beta-BeI2 by r2SCAN+rVV10 -> lattice constant a 12.158 Å, lattice constant c 21.407 Å [expt.: a = 12.19, c = 21.325 Å (diffraction)]
Ba3MnGe2O8 in P-3m1 by r2SCAN+U -> mean spins with what they induce (Mn) 5 μB
paramelaconite (Cu4O3) by r2SCAN+U -> gain of a spin spiral over the lowest collinear order 0.0 meV per magnetic atom, angle from collinear of the spiral's nearest spins that turn 0.00 °, twist of the spin spiral 0 ° per nm
Sm3Si2O6Cl5 in C2/m, neutral O vacancy defect, 4i site at (0.05, 0, 0.19), O-rich conditions by DFT-r2SCAN -> unrelaxed formation energy 6.57 eV, change of net moment without 4f moments 0.0 μB
AgNi2VS4 in P-42m by OFR2 -> density of states within about 0.2 eV of the Fermi level 0.646 states/eV per atom, spin polarisation near the Fermi level -79.70 %, largest spin moment on one atom 0.637 μB
Ca2Pd2Cd in Immm by DFT-r2SCAN -> states at the Fermi level per eV per atom of its element (Ca 3d) 0.35, states at the Fermi level per eV per atom of its element (Pd 4d) 0.11, states at the Fermi level per eV per atom of its element (Cd 4d) 0.009
Ag2CuP2O7 in C2/c by DFT-r2SCAN -> net moment 0.0 μB per atom
ZrTiN2H2 in P4mm by DFT-r2SCAN -> lattice constant a 3.614 Å, lattice constant c 4.875 Å, density 4.410 g/cm³, mean distance to the nearest neighbour 2.124 Å
orthorhombic α-CuSCN by DFT-PBEsol -> energy of formation 0.2 eV per atom
Sr2SeS in P4/mmm, electrons by HSE06+SOC -> Seebeck coefficient at 300 K (doping 1e+18 per cm³) -489 μV/K, Seebeck coefficient at 300 K (doping 1e+19 per cm³) -294 μV/K, Seebeck coefficient at 300 K (doping 1e+20 per cm³) -120 μV/K, Seebeck coefficient at 300 K (doping 1e+21 per cm³) -30 μV/K
TaNb6Rh2 in C2/m by DFT-r2SCAN -> mean Bader basin volume (Ta) 16.2 Å³, mean Bader basin volume (Nb) 16.2 Å³, mean Bader basin volume (Rh) 20.0 Å³
BeO in I4/m by DFT-r2SCAN -> energy above hull 104 meV/atom, cohesive energy 6.19 eV/atom, density 2.61 g/cm³ [expt.: BeO (P63mc): cohesive energy = 6.09 eV per atom; BeO (alpha, hexagonal, P63mc): density = 3 g/cm³]